Simulation summary

Au2MoO4(CO2) [P42/nnm]
functional: r2SCAN+rVV10
volume per atom: 22.2 Å³ per atom

Zr2Nb6In [No. 139]
functional: DFT (r2SCAN)
volume per atom: 19.5 Å³ per atom

Sc2Au2Zn3 [No. 12], biaxially strained by +1.2% in the (100) plane
functional: DFT-PBEsol
volume per atom: 17.4 Å³ per atom

LiMo4O6(PO4)4 [P-1]
functional: r2SCAN+U
volume per atom: 13.2 Å³ per atom

ordered MgGa0.5Al1.5O4 [No. 160], biaxially strained by +1.2% in the (10-10) plane
functional: DFT (r2SCAN)
volume per atom: 9.7 Å³ per atom

YPt2Si2 [No. 139]
functional: r2SCAN+rVV10
volume per atom: 16.9 Å³ per atom

Sb2Te2O7 [No. 12]
functional: hybrid DFT (HSE06)
volume per atom: 17.6 Å³ per atom

ordered ScHf2.5Zr0.5N4 [No. 139], at 2 GPa
functional: DFT (r2SCAN)
volume per atom: 11.4 Å³ per atom

Ca3Sc2Hf5N10 [C2/m]
functional: DFT (r2SCAN)
volume per atom: 12.3 Å³ per atom

ordered CdS0.25Se0.5Te0.25 [No. 121]
functional: DFT (r2SCAN)
volume per atom: 29.4 Å³ per atom

BaGeAs2O8 [No. 12], biaxially strained by +0.8% in the (001) plane
functional: PET-OMAD-S+D3(BJ) (machine-learned potential)
volume per atom: 13.8 Å³ per atom

YAl2N3 [No. 38]
functional: DFT (r2SCAN)
volume per atom: 12.4 Å³ per atom

KNbTe2 [No. 187]
functional: SCAN
volume per atom: 27.9 Å³ per atom

Zr6PdSb2 [No. 189]
functional: DFT (r2SCAN)
volume per atom: 22.0 Å³ per atom

PrCu2In [No. 225]
functional: DFT (r2SCAN)
volume per atom: 19.5 Å³ per atom
experimental value: volume 19.40 Å³/atom (diffraction)

C8H9NSe [No. 2], at 0.5 GPa
functional: HSE06+D3(BJ)
volume per atom: 9.9 Å³ per atom

Ga4AlAsN6 [No. 146]
functional: DFT-PBEsol
volume per atom: 11.8 Å³ per atom

C8H14CuO12 [No. 4]
functional: r2SCAN+rVV10
volume per atom: 8.6 Å³ per atom

SrO2 [No. 71], uniaxial [100] strain of -2%
functional: MACE-MPA-0+D3(BJ) (machine-learned potential)
volume per atom: 15.3 Å³ per atom
experimental value: unstrained SrO2 (I4/mmm): volume 13.76 Å³/atom (diffraction)

Rh3Cu5 [R-3m]
functional: DFT (r2SCAN)
volume per atom: 12.6 Å³ per atom

Cu2Zn3(SO4)2(OH)6·4H2O [No. 2]
functional: DFT (r2SCAN)
volume per atom: 9.2 Å³ per atom

SrTaO3 [No. 127]
functional: DFT (r2SCAN)
volume per atom: 13.1 Å³ per atom

ordered AgInSe0.5S0.5Te [No. 160], (2+2) SL
functional: MACE-MPA-0 (machine-learned potential)
volume per atom: 31.3 Å³ per atom

ScSiTe3 [No. 148]
functional: hybrid DFT (HSE06)
volume per atom: 33.2 Å³ per atom